First-principles data

crystal, symmetry, system, functional, remark, result, lab value
La2NiTiO6, P21/c, at 300 K, r2SCAN+U, -, lattice thermal conductivity within one 100 nm grain (a) 2.7 W/(m K); lattice thermal conductivity within one 100 nm grain (b) 2.5 W/(m K); lattice thermal conductivity within one 100 nm grain (c) 2.7 W/(m K), -
monoclinic Al₅Rh₆Hf, C2/m, "neutral aluminum vacancy (site 2 of 3), cell size N_atoms = 36", v2-sregTM, -, density of states within about 0.4 eV of the Fermi level 0.293 states/eV per atom, -
Bi2MnSe4, C2/m, -, r2SCAN+rVV10, -, largest spin moment within a sphere 4.38 μB, "ordered moment = 3.45 μB (single crystal, for Mn, 4.2 K, single-crystal neutron diffraction)"
orthorhombic HfRbF₅, Cmce, hydrogen at an interstitial site, DD-RSH-CAM, -, transition level above valence band (+1/-1) 9.16 eV; transition level below conduction band (+1/-1) 4.03 eV, -
rhombohedral Ag₃LiNa₂C₆, R32, +2.25% axial strain in the [112̄0] direction, DD-RSH-CAM, -, calculated band gap 4.4 eV, -
orthorhombic Ru₇TiO₁₆, Immm, T = 600 K, r2SCAN, -, median free path (heat carriers) 35 nm; median speed (heat carriers) 4.1 km/s; median lifetime (heat carriers) 6.1 ps, -
(100)-oriented orthorhombic CoMoB surface, Pnma, "a half layer of Mo termination above Mo and, on the other side, a half layer of Mo termination above Co", r2SCAN, -, mean surface energy 4.04 J/m²; mean tensile surface stress averaged over directions 3.1 N/m, -
tetragonal Ru₄La₄Si₃Ge, I4mm, under an applied pressure of 1 GPa, PET-MAD-S 1.6 (machine-learned potential), -, lowest optical phonon at the zone centre (negative if imaginary) 76.16 cm⁻¹, -
hexagonal Zr₅SiSb₃, P6₃/mcm, -, PBEsol + SOC, -, resistivity rise at 300 K 0.37 % per K; resistivity at 77 K 8.4 μΩ cm; resistivity of 8nm wire along best of three axes at 300 K 65 μΩ cm; current weighted mean free path at 300 K 5.8 nm; Drude lifetime at 300 K 15 fs; electronic thermal conductivity by Wiedemann Franz at 300 K 13 W/(m K), -
monoclinic Bi₂Sb₂Se₃Te₃, P2/m, "sheet, thickness 1 layer", HSE06+D3, -, cleavage energy 0.3 J/m², -
Sc2Co3Ga, P63/mmc, (11-22) surface, r2SCAN, -, work function 3.9 eV, -
Cs2Ni2PdS4, Fmmm, -, r2SCAN+rVV10, -, field gradient Vzz (Cs) -6.68 ×10²¹ V/m²; field gradient's asymmetry (Cs) 0.29; quadrupole coupling size (Cs) 0.554 MHz; highest NQR line (Cs) 0.118 MHz; field gradient Vzz (Ni) -12.0 ×10²¹ V/m²; field gradient's asymmetry (Ni) 0.43, -
MnWO3F2, Cmcm, -, r2SCAN+U and HSE06, -, static dielectric constant 14, -
tetragonal Al₄ZnNi₂Hf, I4/mmm, -, r2SCAN, -, "electrons per atom (filled shells, Al 3p) 2.4; band centre from the Fermi level (filled shells, Al 3p) -3.96 eV", -
rhombohedral Be₂SrNa₂F₈, R3̄m, -, r2SCAN, doubtful, hole mass (harmonic mean over directions) 4.137 m_e, -
tetragonal InZn₂Rh₄Hf, P4/mmm, -, r2SCAN, -, plasma energy 3.7 eV; root mean square Fermi speed 0.65 ×10⁶ m/s; states of both spins at Fermi level 0.18 per eV per atom; electron phonon coupling lambda 0.09; transport electron phonon coupling 0.09; phonon energy below which half of the transport coupling lies 16 meV, -